First-principles data

CuZn(110) deposited on Ti-terminated 312 MAX-structured titanium aluminum carbide 312 (0001) was studied in r2SCAN+rVV10, where its ideal work of separation equals 3.91 J/m², its adhesion energy W$_{ad}$ (capped at twice the metal's surface energy) equals 3.23 J/m², its contact angle (CA) equals 0 degrees and its interface spacing equals 2.24 Å.

dimanganese nitride (Mn$_{2}$N) in Pnnm was studied in DFT (PBEsol), where its cell volume per atom equals 9.3 Å3/atom.

Within r2SCAN meta-GGA, CaCu4ZnGa2 in R-3m is found to have a size of the Zn NMR quadrupolar coupling C$_{Q}$ of 0.309 MHz, a highest zero-field quadrupole resonance frequency of the Zn nuclei of 0.093 MHz, a Ga-site V$_{zz}$ of 5.09 ×10²¹ V/m², a η$_{Q}$(Ga) of 0.00, a size of the Ga NMR quadrupolar coupling C$_{Q}$ of 21.1 MHz and a highest zero-field quadrupole resonance frequency of the Ga nuclei of 10.5 MHz.

Within r2SCAN+rVV10, Ag3TcCl8 in C222 is found to have a resistivity–mean free path product along the worst axis of 947 ×10⁻¹⁶ Ω m² and a current spin polarization of 3 %.

In experiments on CoS2 (cubic pyrite, Pa-3), the saturation moment per atom is 0.3 μB. cobalt disulfide (CoS$_{2}$) in C2/m was studied in r2SCAN meta-GGA, where its net magnetic moment μ equals 0.00 μ_B/atom.

Within r2SCAN meta-GGA, Mg$_{2}$Pd$_{4}$Au$_{3}$ in C2/m is found to have a number of 4d electrons per palladium atom in filled states of 9.5, an occupied Pd 4d band center relative to the Fermi level of -2.47 eV, a number of 5d electrons per gold atom in filled states of 9.8 and an occupied Au 5d band center relative to the Fermi level of -4.52 eV.

PtGaGe in F-43m was studied in DFT (PBEsol), where its lowest zone-centre optic mode frequency (negative when imaginary) equals 163.2 1/cm.

Fe$_{2}$OBr$_{3}$ in C2/m was studied in r2SCAN+U+rVV10, where its effective mass of electrons equals 13.00 m_e.

La$_{3}$Pd$_{4}$Zn$_{7}$ in C2/m was studied in r2SCAN meta-GGA, where its 450 nm reflectance equals 50 %, its 550 nm reflectance equals 60 %, its 633 nm reflectance equals 65 % and its 650 nm reflectance equals 65 %.

Within r2SCAN+U shifted to the HSE06 gap, Co$_{2}$(SeO$_{3}$)F$_{2}$ in Pnma is found to have a n(0) of 1.80, an ε$_{inf}$ of 3.25, an index of refraction n for 589 nm light of 1.83, a Δn(λ → ∞) of 0.111, an optical anisotropy Δn (589 nm) of 0.120 and a ν$_{d}$ of 40.

Co$_{3}$Ga in Immm was studied in r2SCAN meta-GGA, where its formation enthalpy equals -0.09 eV atom⁻¹.

carbon monoxide (CO) in Pnma (pressurized to 0.5 GPa) was studied in GW (G₀W₀@HSE06), where its theoretical minimum direct band gap equals 11.56 eV.